compound, space group, method, result, experimental value
I-copper(I) tetrathiomolybdate, I-42m, r²SCAN+rVV10, crystallographic density Dx 4.02 g/cm³; cohesive energy 4.32 eV atom⁻¹, -
Tl4CuO2I2, Ibam, r²SCAN, energy of the lowest non-ferromagnetic order relative to the ferromagnetic state -15.2 meV per magnetic atom, -
HoBi2O4I, P4/mmm, r²SCAN, crystallographic density Dx 8.72 g/cm³; signed distance to the hull of all other phases (positive above) -51 meV/atom, -
ZrCO4, I41/amd, DFT-LDA, atomic volume 9.1 Å³/atom, -
wurtzite magnesium sulfide, P63mc, GGA-PBEsol, bulk modulus K 58 GPa, "MgS (Fm-3m): bulk modulus 78.9 GPa (powder, high-pressure equation of state)"
KInBr2, P4/mmm, r²SCAN+rVV10, crystallographic density Dx 3.72 g/cm³; signed distance to the hull of all other phases (positive above) 33 meV/atom; cohesive energy 2.96 eV atom⁻¹, -
Cs2PbMgBr6, P4/mmm, GGA-PBEsol, formation energy from the elements -1.56 eV atom⁻¹, -
Ba4TiSnO8, Cmmm, HSE, theoretical smallest direct gap 4.81 eV, -
LaY3S6, P21/m, HSE, theoretical bandgap energy 1.88 eV, -
CoBe7Al4, R-3m, r²SCAN, magnetic moment 0.00 Bohr magnetons per atom, -
Sr2ZnP2, I4/mmm, PET-MAD-S 1.6 (machine-learned potential), lowest Γ-point phonon frequency excluding acoustic modes (imaginary reported as negative) 58.36 cm⁻¹, -
B3 beryllium sulfide, -, r²SCAN, orientationally averaged effective hole mass (harmonic average) 0.467 m₀, -